With optPBE-vdW, we obtain for As2Nb (space group C2/m) (biaxially strained by +1% in the (001) plane) (remark: without LO-TO splitting) a top zone-centre optical mode of 270 1/cm. Measurements on unstrained As2Nb (monoclinic, C2/m) find a highest zone-centre phonon of 300 cm⁻¹ (single crystal, 10 K, polarized Raman scattering).
With PBEsol, we obtain for a neutral Te-on-Zn antisite (site 2 of 3) in Hg2Te7Zn5 (space group I-4m2) (28-atom supercell, referenced to the pure elements) a formation enthalpy of 2.33 eV.
With r²SCAN, we obtain for InY3Zn8 (space group R3m) a mean Bader charge on yttrium atoms of 1.48 e, a mean Bader charge on zinc atoms of -0.53 e and a mean Bader charge on indium atoms of -0.19 e.
Calculations on Cd3F2Na2O8P2 (space group P21/c) (spin polarization neglected) with r²SCAN+rVV10 yield a crystal density of 4.46 g/cm3 and a cohesive energy of the solid of 4.48 eV/atom.
With r²SCAN, we obtain for SiSrZn (space group P63/mmc) a Drude plasma energy ħΩ_p of 1.75 eV, a Fermi-surface rms average of vF of 3.96 ×10⁵ m/s, a ρ0λ product of 73.7 ×10⁻¹⁶ Ω m², a smallest principal plasma frequency of 0.93 eV, a maximum plasma frequency of 2.04 eV and a product of resistivity and electron mean free path along the most favourable axis of 56.8 ×10⁻¹⁶ Ω m².
Calculations on AlIn2NSb2 (space group P3m1) (at a pressure of 4 GPa) with r²SCAN-L yield a density of states N(E) averaged over approximately EF ± 0.2 eV of 0.172 states/eV per atom.
With r²SCAN, we obtain for CrMo5V2 (space group Pbam) a principal EFG component Vzz at the V site of 0.26 ×10²¹ V/m², a V-site field-gradient asymmetry parameter of 0.77, a V quadrupolar coupling constant CQ (absolute value) of 0.325 MHz, a highest-frequency V NQR line of 0.065 MHz, a principal EFG component Vzz at the Cr site of 1.32 ×10²¹ V/m² and a Cr-site field-gradient asymmetry parameter of 0.18.
With HSE06 with spin–orbit coupling, we obtain for electrons in brannerite-type MgV2O6 (space group C2/m) a Seebeck coefficient at 900 K and a carrier concentration of 1e+18 cm⁻³ of -877 μV K⁻¹, a Seebeck coefficient at 900 K and a carrier concentration of 1e+19 cm⁻³ of -679 μV K⁻¹, a Seebeck coefficient at 900 K and a carrier concentration of 1e+20 cm⁻³ of -480 μV K⁻¹ and a Seebeck coefficient at 900 K and a carrier concentration of 1e+21 cm⁻³ of -283 μV K⁻¹.